| compound | space group | system | functional | remark | result | lab value |
|---|---|---|---|---|---|---|
| NaCuF3 | Ibam | - | r²SCAN | - | theoretical E_g (direct) 1.37 eV | - |
| BiHgIO2 | P4mm, tetragonal | - | HSE06 | - | theoretical E_g (direct) 2.96 eV | - |
| P2S6Ti | Fdd2, orthorhombic | - | r²SCAN | - | theoretical E_g (direct) 1.66 eV | - |
| Ca3Li4N6Si2 | C2/m, monoclinic | - | HSE06 | - | theoretical E_g (direct) 3.60 eV | - |
| F6NaRb2Tl | Fm-3m, cubic | - | HSE06 | - | theoretical E_g (direct) 5.73 eV | - |
| LuTe3Y | R-3, rhombohedral | - | HSE06 | - | theoretical E_g (direct) 1.84 eV | - |
| AlP | Cmc2_1, orthorhombic | - | HSE06 | - | theoretical E_g (direct) 2.77 eV; ρ 2.28 g/cm^3; formation energy ΔE_cp relative to the most competing phases 53 meV per atom | AlP (cubic, F-43m): density = 2.4 g/cm³ (300 K); AlP (zincblende, F-43m): smallest direct gap = 3.62 eV (298 K) |
| CuNbCl6 | R-3 | - | HSE06 | - | theoretical E_g (direct) 1.67 eV | - |
| AlLaPbS4 | P2_1, monoclinic | - | HSE06 | - | theoretical E_g (direct) 3.48 eV; theoretical band gap with SOC 3.03 eV | - |
| I6K2Pt | P4/mnc, tetragonal | - | r²SCAN | - | theoretical E_g (direct) 1.09 eV | optical gap = 1.36 eV (powder) |
| BrIZr | P-6m2, hexagonal | - | r²SCAN+rVV10 | - | theoretical E_g (direct) 1.21 eV | - |
| KMnO4 | I4_1/a, tetragonal | - | HSE06 | - | theoretical E_g (direct) 3.24 eV | - |
| BeC2Li2N4 | P4_2/mcm, tetragonal | - | HSE06 | - | theoretical E_g (direct) 5.38 eV; ρ 1.52 g/cm^3; formation energy ΔE_cp relative to the most competing phases 27 meV per atom | - |
| BiBrO2Tl | P4/mmm, tetragonal | - | HSE06 | - | theoretical E_g (direct) 2.86 eV | - |
| Br2IIn | C2/m, monoclinic | - | optB86b-vdW | - | theoretical E_g (direct) 2.05 eV | - |
| rhombohedral FLaO | - | - | HSE06 | - | theoretical E_g (direct) 5.86 eV; ρ 6.06 g/cm^3; formation energy ΔE_cp relative to the most competing phases -58 meV per atom | FLaO (phase not stated): density = 6.02 g/cm³ |
| Hf4Nb3O18Ta | P1, triclinic | spin-restricted | r²SCAN+rVV10 | - | theoretical E_g (direct) 3.16 eV | - |
| Ga2N2Sr | R-3m, rhombohedral | - | HSE06 | - | theoretical E_g (direct) 1.79 eV; ρ 5.91 g/cm^3; formation energy ΔE_cp relative to the most competing phases 136 meV per atom | - |
| DySCl | Pmmn | - | HSE06 | 4f levels left out | theoretical E_g (direct) 3.79 eV | - |
| CClO2Rb | C2/m, monoclinic | - | HSE06 | - | theoretical E_g (direct) 5.47 eV; ρ 1.97 g/cm^3; formation energy ΔE_cp relative to the most competing phases 36 meV per atom | - |
| AlGeO5Y | Pbam, orthorhombic | - | HSE06 | - | theoretical E_g (direct) 5.95 eV | - |
| BiF4Tl | P2_1, monoclinic | - | r²SCAN | - | theoretical E_g (direct) 4.26 eV | - |
| GeLi8O6 | Cm, monoclinic | - | HSE06 | - | theoretical E_g (direct) 5.43 eV; ρ 2.63 g/cm^3; formation energy ΔE_cp relative to the most competing phases 40 meV per atom | - |
| cubic Cl3CsPb | - | - | r²SCAN+rVV10 | - | theoretical E_g (direct) 2.31 eV | - |